{"compound": "Li3IrAl2", "space_group": "R3m", "method": "r²SCAN", "maximum phonon frequency ω_max at the Gamma point (no NAC) [cm^-1]": 508, "minimum optical vibrational frequency [cm^-1]": 63, "root-mean-square vibrational frequency [cm^-1]": 294}
{"compound": "KSr5TaO8", "space_group": "Immm", "method": "GGA-PBEsol", "cell volume per atom [Å³ per atom]": 17.0}
{"compound": "B2 CoAl", "space_group": "Pm-3m", "method": "MACE-MPA-0 (machine-learned potential)", "cell volume per atom [Å³ per atom]": 11.6}
{"compound": "Y4SbP3", "space_group": "Pm-3m", "method": "PET-OMAD-S (machine-learned potential)", "polycrystalline shear wave velocity [km/s]": 3.187, "elastic Debye temperature θD [K]": 366.8}
{"compound": "RbSrBr3", "space_group": "Pnma", "method": "GGA-PBE", "magnetization M [μB per atom]": 0.00}
{"compound": "ScGaPAs", "space_group": "R3m", "method": "PBEsol0", "calculated E_gap [eV]": 2.02}
{"compound": "antiperovskite FeCo3N", "system": "double counting: fixed, kelvin: 600", "method": "PBEsol+DMFT at 600 K with a fixed double counting", "smaller of the magnetic-ion shares of the valence and conduction band edge states in DMFT, taken as 0 when no gap exists or a wide band sets it [%]": 0.0}
{"compound": "NaBiTi2O6", "space_group": "Pm", "method": "GGA-PBEsol", "cell volume per atom [Å³ per atom]": 11.5}
{"compound": "Hg2Sn3S8", "space_group": "C2/m", "method": "r²SCAN", "high-frequency dielectric constant": 7.72}
{"compound": "AgNiO2", "space_group": "P21/c", "method": "r2SCAN+U", "formation energy [eV atom⁻¹]": -0.76}
{"compound": "GaAlN2", "space_group": "P4/mmm", "system": "+1.5% uniaxial strain along [110], other dimensions held", "method": "PBE0@PBE", "calculated lowest direct bandgap [eV]": 3.876}
{"compound": "MgCdZn2O4", "space_group": "Pm", "system": "neutral interstitial oxygen, 32-atom supercell, referenced to the pure elements", "method": "GGA-PBEsol", "ΔEf [eV]": 1.22}
{"compound": "NbO2", "space_group": "Fddd", "method": "r²SCAN", "DOS near EF (about ±0.4 eV) [states/eV per atom]": 0.234}
{"compound": "TiAl3", "space_group": "Cmmm", "method": "GGA-PBEsol", "DOS near EF (about ±0.2 eV) [states/eV per atom]": 0.550, "mean Fermi velocity ⟨vF⟩ [10⁵ m/s]": 4.454, "Voigt–Reuss–Hill shear modulus [GPa]": 59.29, "Young's modulus (Voigt–Reuss–Hill average) [GPa]": 149.7, "Poisson's ratio (Voigt–Reuss–Hill average)": 0.263, "speed of sound (longitudinal, polycrystalline) [km/s]": 7.401, "observed": "TiAl3 (tI8, I4/mmm): shear modulus = 93 GPa (polycrystal, average of single-crystal constants), Young's modulus = 215.7 GPa (polycrystal, average of single-crystal constants); TiAl3 (I4/mmm): Poisson's ratio = 0.196 (ultrasonic pulse echo)"}
{"compound": "rammelsbergite (NiAs2)", "system": "(001) plane strained biaxially by -0.8%", "method": "WC", "cell volume per atom [Å³ per atom]": 16.2, "observed": "unstrained NiAs2 (Pnnm): volume = 16.29 Å³/atom (diffraction)"}
{"compound": "(HF)4(NO2F)", "space_group": "P1", "method": "optB86b-vdW", "density ρ [g cm⁻³]": 1.74, "energy relative to competing phases [meV atom⁻¹]": 10}
{"compound": "MgAuGa", "space_group": "P-62m", "method": "r²SCAN", "flat-surface absorptance averaged over the solar spectrum [%]": 28, "negative of the ratio of the real to the imaginary part of the permittivity at 300 nm": 1.09, "spectral reflectance at 300 nm [%]": 64, "visible light transmittance of a film 10 nm thick [%]": 23, "ΔR between polarizations at 300 nm [points]": 6, "ratio of the second-largest to the largest principal plasma energy": 0.87}
{"compound": "GaAl2PN4", "space_group": "I-42m", "method": "PET-OMat-S (machine-learned potential)", "lowest zone-centre optic mode frequency (negative when imaginary) [cm^-1]": -73.80}
{"compound": "YVB4", "space_group": "Cmmm", "method": "r²SCAN", "flat-surface absorptance averaged over the solar spectrum [%]": 51, "negative of the ratio of the real to the imaginary part of the permittivity at 633 nm": 0.00, "spectral reflectance at 633 nm [%]": 47, "visible light transmittance of a film 10 nm thick [%]": 27}
{"compound": "NaZnP", "space_group": "Pnma", "method": "r²SCAN", "highest hole effective mass in any crystal direction [m₀]": 1.00, "splitting between the top two valence bands at the VBM [eV]": 0.05, "smallest splitting between the lowest and next conduction bands near the conduction band minimum [eV]": 0.00, "minimum energy spacing between the highest and second-highest valence bands near the band edge [eV]": 0.00, "average effective mass of the heavier carrier [m₀]": 0.77}
{"compound": "LiSrPtSb", "space_group": "F-43m", "method": "r²SCAN", "density ρ [g cm⁻³]": 8.12, "energy relative to competing phases [meV atom⁻¹]": 263, "cohesive energy per atom [eV atom⁻¹]": 3.63, "DOS at EF [per eV per atom]": 0.02}
{"compound": "InN", "method": "HSE03", "calculated lowest direct bandgap [eV]": 0.540, "observed": "band gap = 0.7 eV (photoluminescence)"}
{"compound": "Bi2Te3-type In2Te3", "method": "rev-vdW-DF2", "density ρ [g cm⁻³]": 6.61, "energy relative to competing phases [meV atom⁻¹]": 15, "DOS at EF [per eV per atom]": 0.24, "observed": "In2Te3 (α, sphalerite, F-43m): density = 5.79 g/cm³"}
{"compound": "monoclinic InSe", "system": "sheet, 3L", "method": "PBE+D3(BJ)", "energy of cleavage [J/m2]": 0.52}
{"compound": "hexagonal diamond Si", "space_group": "P63/mmc", "system": "uniaxial [1-100] strain of +1%", "method": "GGA-PBEsol", "lowest zone-centre optic mode frequency (negative when imaginary) [cm^-1]": 93.89}
{"compound": "HfFe3B2", "space_group": "P6/mmm", "system": "spin polarisation off", "method": "r²SCAN", "cell volume per atom [Å³ per atom]": 10.2}
{"compound": "Ba4FeO5", "space_group": "Pmmm", "system": "double counting: following, kelvin: 600", "method": "PBEsol+DMFT at 600 K", "smaller of the magnetic-ion shares of the valence and conduction band edge states in DMFT, taken as 0 when no gap exists or a wide band sets it [%]": 41}
{"compound": "Cs2MnS2", "space_group": "Ibam", "system": "+2% strain along [001], no Poisson relaxation", "method": "GGA-PBE", "largest local spin magnetic moment μ_spin [μ_B]": 4.101, "total energy per atom referenced to zero strain [meV atom⁻¹]": 1.894, "uniaxial tensile stress (negative in compression) [GPa]": 0.856}
{"compound": "U2TcN2", "space_group": "I4/mmm", "method": "r²SCAN", "formation energy [eV atom⁻¹]": -1.17}
{"compound": "BaPbTi2O6", "space_group": "I4mm", "method": "r²SCAN", "density ρ [g cm⁻³]": 6.84, "cohesive energy per atom [eV atom⁻¹]": 6.10}
{"compound": "TiRhAl2", "space_group": "P4/mmm", "method": "MACE-MPA-0 (machine-learned potential)", "compression modulus [GPa]": 156}
{"compound": "Lu2HgF6", "space_group": "Fm-3m", "method": "r²SCAN", "calculated E_gap [eV]": 4.57}